Task: estimate the r2SCAN+rVV10 result for Ba2AgBi (Fm-3m) (at 300 K).
Answer: lattice thermal conductivity κ<sub>L</sub> 1.1 W m-1 K-1, isotopically pure lattice thermal conductivity 1.1 W m-1 K-1, κ<sub>L</sub> at 100 nm grain size 0.95 W m-1 K-1, lattice component of thermal diffusivity 0.98 mm²/s, constant-volume heat capacity 1.13 MJ/(m³ K) and heat-capacity-weighted mean anharmonic linewidth relative to frequency (%) 3.7

Task: estimate the r2SCAN with HSE06 band edges result for O vacancy in Mg2TiO4 (P4122) (site 8d at 0.03 0.26 0.75) (remark: further charges may be stable).
Answer: (+2/+1) defect level above the top of the valence band 3.70 eV, (+2/+1) defect level below the bottom of the conduction band 1.53 eV, (+1/0) defect level above the top of the valence band 4.06 eV and (+1/0) defect level below the bottom of the conduction band 1.17 eV

Task: estimate the r2SCAN+U result for Ra<sub>2</sub>GdCu<sub>2</sub>CoO<sub>7</sub> (Pmmm).
Answer: density of states effective mass for electrons 1.3 m₀, effective density of states for electrons at T = 300 K 3.6e+19 cm^-3, gap to the next-higher conduction band in the same spin channel 0.01 eV, effective mass of a hole (m*<sub>h</sub>) 0.62 m₀, valence band DOS mass 2.9 m₀ and effective density of states in the valence band at 300 K 1.3e+20 cm^-3

Task: estimate the r2SCAN+rVV10 result for Ba4SnSbO (Cmcm).
Answer: μ_0M_s 0.038 T and spin polarization of the density of states at the Fermi level -40 %

Task: estimate the r²SCAN result for BaRhIrZn (R3m).
Answer: on-site magnetic moment m_Rh 0.33 μB and on-site magnetic moment m_Ir 0.26 μB

Q: What does r²SCAN give for C49 TiSi<sub>2</sub>?
A: The single-axis rms displacement u<sub>rms</sub> (Ti, 0 K) is 0.038 Å and the single-axis rms displacement u<sub>rms</sub> (Si, 0 K) is 0.047 Å.

Q: What does PBEsol+SOC give for Ti3Rh2CoAl3 (P-62m)?
A: The computed band gap E<sub>g</sub> is 0.00 eV.

Task: estimate the r²SCAN result for PbB2O3F2 (P31m) (remark: signs depend on the cell's orientation).
Answer: EO coefficient r33 5.21 pm/V, EO coefficient r13 1.50 pm/V, EO coefficient r11 -1.06 pm/V and EO coefficient r51 0.90 pm/V

Task: estimate the r²SCAN result for BaZn<sub>2</sub>In<sub>2</sub> (I4/mmm).
Answer: zz component of the Ba electric-field-gradient tensor in its principal axis system 3.05 ×10²¹ V/m², electric field gradient asymmetry η at the barium nucleus 0.00, magnitude of the Ba quadrupole coupling constant 17.4 MHz, highest Ba NQR frequency 8.70 MHz, zz component of the Zn electric-field-gradient tensor in its principal axis system -2.25 ×10²¹ V/m² and electric field gradient asymmetry η at the zinc nucleus 0.00

Q: What does r2SCAN+rVV10 give for BaSrO<sub>2</sub> (R-3m)?
A: The magnetic moment is 0.00 Bohr magnetons per atom.

Task: estimate the r²SCAN result for Y<sub>2</sub>MgS<sub>4</sub> (Pnma).
Answer: mean Bader atomic volume of yttrium 14.7 Å^3, mean Bader atomic volume of magnesium 6.3 Å^3 and mean Bader atomic volume of sulfur 34.3 Å^3

Q: What does r2SCAN+rVV10 give for amorphous Te<sub>44</sub>Ge<sub>26</sub>Se<sub>25</sub>As<sub>5</sub> (remark: a learned potential made the glass)?
A: The vibrational specific heat (harmonic, T = 500 K) is 0.249 J g⁻¹ K⁻¹ and the vibrational specific heat (harmonic, T = 600 K) is 0.250 J g⁻¹ K⁻¹.

Task: estimate the r²SCAN result for LaScZn<sub>2</sub>In<sub>2</sub> (P3m1).
Answer: density of states at the Fermi energy 0.21 per eV per atom

Q: What does r²SCAN give for LaInO3 (P63/mmc) (-3% uniaxial strain along [11-20], other dimensions held)?
A: The total (electronic + ionic) dielectric constant is 17.7.
When unstrained LaInO3 (perovskite, Pnma) is measured, the static permittivity is 39.

Task: estimate the r²SCAN result for amorphous SiO<sub>2</sub>-CaO (molar ratio 61:39) (remark: a learned potential made the glass).
Answer: ε<sub>s</sub> 8.157

Q: What does r2SCAN+U give for SrAg3Ni4O12 (Im-3)?
A: The magnetic moment is 0.15 Bohr magnetons per atom.

Task: estimate the TASK result for Cd<sub>3</sub>ZnTe<sub>3</sub>S (Pmm2).
Answer: m<sub>e</sub>* 0.16 m₀

Q: What does r²SCAN give for YNbGe (P4/nmm)?
A: The mean Bader atomic volume of yttrium is 17.4 Å^3, the mean Bader atomic volume of niobium is 18.1 Å^3 and the mean Bader atomic volume of germanium is 28.2 Å^3.

Q: What does vdW-DF-cx give for brannerite-type MgV<sub>2</sub>O<sub>6</sub>?
A: The lattice constant a is 9.283 Å, the b is 3.476 Å, the lattice parameter c is 6.696 Å and the lattice angle β is 113.34 °.
Measurements on it find a = 9.279, b = 3.502, c = 6.731 Å (powder, X-ray diffraction, on the paper's own axes).

Task: estimate the r²SCAN result for AgZnPS<sub>4</sub> (Pna2<sub>1</sub>).
Answer: density of states effective mass for electrons 1.8 m₀, effective density of states for electrons at T = 300 K 6.2e+19 cm^-3, splitting between the lowest and second-lowest conduction bands 0.05 eV, effective mass of a hole (m*<sub>h</sub>) 1.2 m₀, valence band DOS mass 1.2 m₀ and effective density of states in the valence band at 300 K 3.4e+19 cm^-3

Q: What does HSE06 give for an interstitial N atom (N<sub>i</sub>) in amorphous O<sub>60</sub>Sr<sub>20</sub>Ti<sub>20</sub> (mean over sites, Fermi level at the valence band's top, against N2 molecules) (remark: this method failed its lab check; a learned potential made the glass)?
A: The formation energy of the +1 charge state is 0.76 eV, the formation energy of the 0 charge state is 3.19 eV, the formation energy of the -1 charge state is 5.97 eV, the formation energy of the -2 charge state is 9.72 eV and the formation energy of the -3 charge state is 12.60 eV.

Q: What does r2SCAN+rVV10 give for Ag<sub>2</sub>BiGeTe<sub>4</sub> (I-42m)?
A: The spectral width of the hyperbolic regime is 0.29 eV and the average interband ε₂ between 800 and 2500 nm is 5.6.

Task: estimate the HSE06+D3(BJ) result for a neutral vacant Se site (VSe) (site 5 of 6) in InGa<sub>7</sub>Te<sub>2</sub>Se<sub>6</sub> (P1) (32-atom cell, from the pure elements) (remark: doubtful: it includes the strain energy of another functional's geometry).
Answer: defect formation energy 3.56 eV

Q: What does r2SCAN with HSE06 band edges give for a Ta self-interstitial (Ta<sub>i</sub>) in Na<sub>2</sub>Ta<sub>4</sub>O<sub>11</sub> (R-3c) (in the growth that favours it most) (remark: further charges may be stable)?
A: The defect formation energy E^f for a mid-gap Fermi level is -2.38 eV.

Q: What does r²SCAN give for Sc3Zr3FeTe2 (P-62m)?
A: The average volume per atom is 21.3 Å^3/atom.

Task: estimate the r2SCAN+rVV10 result for C2/c Cu6Sn5(100) on P42/nmc HfO2(100), fit 2 (remark: this method failed a lab check: work of separation).
Answer: work of interfacial separation 0.849 J m-2

Q: What does r²SCAN give for TiNiP (P21/m)?
A: The formation energy from the elements is -1.11 eV/atom.

Q: What does PET-MAD-S 1.6 (machine-learned potential) give for Ga<sub>4</sub>As<sub>3</sub>Sb (R3m)?
A: The average volume per atom is 24.3 Å^3/atom.

Task: estimate the r2SCAN with HSE06 band edges result for F on O's site in NaErO2 (C2/c) (site 8f at 0.21 0.44 0.21, in the growth that favours it most) (remark: further charges may be stable).
Answer: defect formation energy E^f for a mid-gap Fermi level -0.25 eV

Q: What does r2SCAN+U+rVV10 shifted to the HSE06 gap give for KMnVCl<sub>6</sub> (P312)?
A: The static index of refraction (electronic only) is 1.75, the ion-clamped dielectric constant is 3.05, the refractive index at 589 nm is 1.80, the birefringence in the long-wavelength limit is 0.044, the birefringence at a wavelength of 589 nm is 0.068 and the absorption threshold for vertical transitions at α = 1 μm⁻¹ is 2.66 eV.

Q: What does GAM give for CuAlS2 (P63/mmc) (+2.4% uniaxial strain along [11-20])?
A: The lowest optical phonon frequency at Γ (imaginary shown as negative) is 25.19 1/cm, the mean electronic dielectric constant ε<sub>∞</sub> is 6.059 and the n<sub>avg</sub> (long-wavelength limit, mean over directions) is 2.462.
As measured, unstrained CuAlS2 (chalcopyrite, I-42d) has a refractive index of 2.4.

Q: What does r²SCAN give for a neutral P vacancy in InPS4 (I-4) (P-rich)?
A: The formation energy before relaxation is 7.22 eV and the net moment change is 1 μB.